Ionization potential
- yttrium: 6.22 eV
- zirconium: 6.63 eV